[HSE06 hybrid DFT] tetragonal MgZn2Se3 [No. 119], (001) in-plane biaxial strain of -3%: computed lowest direct bandgap = 2.774 eV
[DD-RSH-CAM] tetragonal Y2SiMoO8 [No. 82]: computed lowest direct bandgap = 5.272 eV
[DFT-LDA] orthorhombic InAlPAs [No. 25], +3% uniaxial deformation along [001]: computed lowest direct bandgap = 0.772 eV
[r2SCAN+rVV10] rhombohedral GaS [No. 160]: computed lowest direct bandgap = 2.212 eV; vs measured: GaS (P63/mmc): smallest direct gap 2.92 eV (modulated reflectance at room temperature)
[B1WC] monoclinic BaSr2MgTe4 [No. 10]: computed lowest direct bandgap = 2.217 eV
[r2SCAN0] trigonal SnAs4Se7 [No. 164]: computed lowest direct bandgap = 1.144 eV
[AM05] orthorhombic CsH2I [No. 59]: computed lowest direct bandgap = 4.487 eV
[TASK] Ba2Te2SeS [P1]: computed lowest direct bandgap = 1.432 eV
[r2SCAN+SOC] tetragonal Ca4PbTe5 [No. 139], at 0.5 GPa: computed lowest direct bandgap = 0.864 eV
[DD-r2SCANH] cubic BeZn3Se4 [No. 215], -3% uniaxial deformation along [001]: computed lowest direct bandgap = 3.319 eV
[LAK] tetragonal LuOBr [No. 129]: computed lowest direct bandgap = 4.957 eV
[r2SCAN meta-GGA] rhombohedral AsIn2AlO6 [No. 146]: computed lowest direct bandgap = 3.147 eV
[r2SCAN meta-GGA] ScB4N5 [I-4m2] (remark: doubtful: the gap is so narrow that the bands may be crossed or inverted): computed lowest direct bandgap = 1.244 eV
[HSE06 hybrid DFT] tetragonal Li2CdGeS4 [No. 121]: computed lowest direct bandgap = 3.451 eV; vs measured: Li2CdGeS4 (Pmn21): band gap 3.15 eV
[HSE06 hybrid DFT] trigonal GaAl5PAs5 [No. 156], +2.4% (0001) biaxial strain, out-of-plane dimension fixed: computed lowest direct bandgap = 1.812 eV
[optPBE-vdW] tetragonal Sn2TiO4 [No. 135], (001) in-plane biaxial strain of +1.5%: computed lowest direct bandgap = 1.200 eV; vs measured: unstrained Sn2TiO4 (P42/mbc): band gap 1.5 eV (powder, surface photovoltage spectroscopy)
[DFT (PBEsol)] (010) orthorhombic MgHg2S3 surface [No. 44], thickness t = 6.1 Å: computed lowest direct bandgap = 1.602 eV
[TASK] trigonal HgZn3S3Te [No. 156]: computed lowest direct bandgap = 0.908 eV
[evGW0@r2SCAN] hexagonal MgPtO3 [No. 182]: computed lowest direct bandgap = 4.600 eV
[HSE06 hybrid DFT] rhombohedral BeCd3S2Se2 [No. 160]: computed lowest direct bandgap = 0.908 eV
[revTPSS] rhombohedral BaZrNi2Sb2 [No. 160], at the lattice parameters of CaZrNi2Sb2: computed lowest direct bandgap = 0.644 eV
[rVV10] triclinic C18H14O2Se2 [No. 2], (010) in-plane biaxial strain of +1.5%: computed lowest direct bandgap = 0.986 eV
[HSE06 hybrid DFT] monoclinic B5P2AsBi2 [No. 5], at 5 GPa: computed lowest direct bandgap = 2.103 eV
[TPSSh] Ca3N2 [P-3m1], -2.4% biaxial strain in the (10-10) plane: computed lowest direct bandgap = 2.609 eV, E(ε) − E(0) = 2.729 meV/atom, average of the two in-plane principal stresses (tension taken as positive) = -0.949 GPa; vs measured: unstrained Ca3N2 (α, anti-bixbyite, Ia-3): band gap 1.55 eV